According to HISS, Cd2Hg2S3Te (Pc) has a volume per atom of 27.4 A^3/atom. According to DFT (r2SCAN), CaF2 (P42/mnm) has a volume per atom of 15.8 A^3/atom. Experimentally, CaF2 (Fm-3m) has a volume of 13.59 Å³/atom (diffraction). At the r2SCAN + SOC level, p-type conduction in Ba4As2S (I-42d) shows a Seebeck coefficient S at T = 600 K and doping concentration 1e+18 cm⁻³ of 667 μV/K, a Seebeck coefficient S at T = 600 K and doping concentration 1e+19 cm⁻³ of 468 μV/K, a Seebeck coefficient S at T = 600 K and doping concentration 1e+20 cm⁻³ of 273 μV/K and a Seebeck coefficient S at T = 600 K and doping concentration 1e+21 cm⁻³ of 88 μV/K. According to r2SCAN+U, cubic perovskite rubidium cobalt fluoride has a magnitude of e²qQ/h at the Co site of 94.3 MHz, a position of the highest-frequency peak in the cobalt NQR spectrum of 20.2 MHz, a V_zz(F) of 9.57 ×10²¹ V/m² and an asymmetry parameter of the electric field gradient at F of 0.15. At the DFT (r2SCAN) level, Ba2Ni4Ga3Si (P-4m2) shows a reflectivity for light of wavelength 450 nm of 44 %, a reflectivity for light of wavelength 550 nm of 52 %, a reflectivity for light of wavelength 633 nm of 60 % and a reflectivity for light of wavelength 650 nm of 61 %. At the DFT (r2SCAN) level, Mg2SbN (P63/mmc) shows a Sb-5s N(E_F) per eV per Sb atom of 0.035, a Sb-5p N(E_F) per eV per Sb atom of 0.33 and a N-2p N(E_F) per eV per N atom of 0.010. At the DFT (r2SCAN) level, m-Co4Al13 (C2/m) shows a stiffness coefficient c44 of 64.4 GPa, a stiffness coefficient c55 of 78.5 GPa, a stiffness coefficient c66 of 62.5 GPa, a stiffness coefficient c15 of 4.3 GPa, a stiffness coefficient c25 of 10.8 GPa and a stiffness coefficient c35 of -9.9 GPa. According to MACE-MPA-0+D3(BJ) (machine-learned potential), fergusonite LuNbO4 (C2/c) has a formation energy of -3.35 eV atom⁻¹. At the r2SCAN+rVV10 level, UO2(O2)·4H2O (C2/c) (remark: without LO-TO splitting) shows a maximum zone-center phonon frequency (no LO-TO splitting) of 3519 cm^-1. At the DFT (r2SCAN) level, NbB4 (C2/m) shows a mass density of 4.960 g/cm3, an average nearest-neighbor distance of 1.905 Å and a mean separation ⟨d⟩ between niobium and its 12 closest neighbors of 2.340 Å. At the G0W0 from r2SCAN level, Na3Mg2SbO6 (C2/m) shows a G0W0 onset of fast impact ionisation for electrons of 14.04 eV, a calculated G0W0 band gap used for the impact ionization rates of 6.49 eV, an onset of fast hole impact ionization (II) in one-shot GW of 16.4 eV and a G_0W_0 lifetime τ_e at E − E_CBM = 15 eV of 5.30 fs. At the r2SCAN with HSE06 band edges level, La on Ge's site in zinc-blende GeSi (F-43m) shows an E_rel (h⁺ capture at q = -1) of 0.25 eV, an average phonon energy ⟨ħω⟩ for hole trapping at a defect of charge -1 of 22 meV, a classical nonradiative hole-trapping barrier (defect charge -1 before capture) of 0.11 eV and an emission linewidth at 300 K for hole capture by the -1 charge state of 0.27 eV. At the r2SCAN+rVV10 with HSE06 band edges level, Bi(0001) on CaF2(111) (fluorite structure) shows an electron barrier height of 3.90 eV. According to DD-RSH-CAM, O vacancy in La2As4O9 (P-1) (site 2i at 0.15 0.6 0.64) (remark: further charges may be stable) has a charge-state transition level (+2/0) referenced to the VBM of 3.07 eV, a charge-state transition level (+2/0) under the CBM of 2.80 eV, a charge-state transition level (0/-1) referenced to the VBM of 4.42 eV, a charge-state transition level (0/-1) under the CBM of 1.45 eV, a charge-state transition level (-1/-2) referenced to the VBM of 4.74 eV and a charge-state transition level (-1/-2) under the CBM of 1.13 eV. According to DFT (r2SCAN), Y2CuAl3 (R-3m) has a net spin moment of 0.00 Bohr magnetons per atom. According to r2SCAN+U, CrV3O9 (C2/c) has a formation energy of -2.33 eV atom⁻¹. According to DFT-PBEsol, La2Ir3CuIn4 (P-4m2) has a formation energy of -0.32 eV atom⁻¹. At the DFT (r2SCAN) level, MgSnO3 (R3c) shows a maximum squared thickness-shear coupling factor of 0.2 %, a maximum effective transverse piezoelectric stress constant of a clamped thin film of 0.29 C/m2 and a highest piezoelectric harvester figure of merit of 0.8 GPa. According to DFT (r2SCAN), Ca2MgN (R-3m) has a B_0 of 36 GPa. According to DFT (r2SCAN), Mo3Se4 (R-3) (T = 300 K) has a cubic anharmonic force as a percentage of the harmonic force at classical thermal displacements of 19, a percent of heat-carrying phonon scattering due to four-phonon processes of 2 and a Wigner coherence term as a percentage of total κ_L of 4. According to rMS-RPBEl, G-phase MnAl12 (biaxial ε_∥ = +1.5%, (001) plane) has a volume per atom of 16.4 A^3/atom. According to r2SCAN + SOC, Cd2I3Br (Pmm2) has a valence-band spin-splitting energy of 0.00 meV, a spin-splitting parameter α of the valence band of 0.06 eV Å, a conduction-band spin splitting of 0.00 meV and a k-linear conduction-band spin-splitting coefficient of 0.13 eV Å. At the DFT (r2SCAN) level, Tl4Pa3NpO12 (Im-3m) shows an energy above hull (E_hull) of 15 meV per atom, an atomisation energy per atom of 6.14 eV atom⁻¹, a mass density of 9.70 g/cm3 and a formation energy with SOC of -2.831 eV atom⁻¹. At the DFT (r2SCAN) level, PtTi3Se6 (R-3) shows a volume per atom of 20.4 A^3/atom. At the r2SCAN + SOC level, Ba2S3 (I41md) shows an intrinsic Seebeck coefficient along the a axis at 900 K of -478 μV/K. At the r2SCAN+rVV10 level, Ba2Ca2BiPO (I4mm) (T = 600 K) shows a κ-weighted median phonon group velocity for transport along the least conductive direction of 1.7 km/s and a median relaxation time τ of the heat carriers in the most thermally resistive direction of 16 ps. At the r2SCAN-L level, TiW3 (Fm-3m) shows a N(E) within ~0.2 eV of E_F of 0.833 states/eV per atom and a mean carrier speed at the Fermi energy of 5.491 10⁵ m/s. According to DFT (r2SCAN), Sr2Ni4AlGe3 (P-4m2) has an imaginary part of the dielectric constant due to interband transitions at 0.5 eV of 88, an imaginary part of the dielectric constant due to interband transitions at 0.75 eV of 42, an imaginary part of the dielectric constant due to interband transitions at 1 eV of 26, an imaginary part of the dielectric constant due to interband transitions at 1.25 eV of 21, an imaginary part of the dielectric constant due to interband transitions at 1.5 eV of 14 and an imaginary part of the dielectric constant due to interband transitions at 2 eV of 12. At the r2SCAN shifted to the HSE06 gap level, NaGaSiF6 (P312) shows a long-wavelength index of refraction of 1.47, a clamped-ion dielectric permittivity ε(∞) of 2.16, a refractive index at 589 nm of 1.49, a birefringence Δn at long wavelengths of 0.003, a Δn at 589 nm of 0.004 and an Abbe's number of 37. At the DFT (r2SCAN) level, D019 MoRh3 (P63/mmc) shows a volume per atom of 14.0 A^3/atom. As measured, it has a volume of 14.02 Å³/atom (diffraction). At the r2SCAN+rVV10 level, Sn4AsTe2S (P2/m) shows a B_0 of 56 GPa. According to r2SCAN+rVV10, K2NpO2Cl4 (C2/m) has an effective mass of electrons along the crystallographic b axis of 2.2 m_0.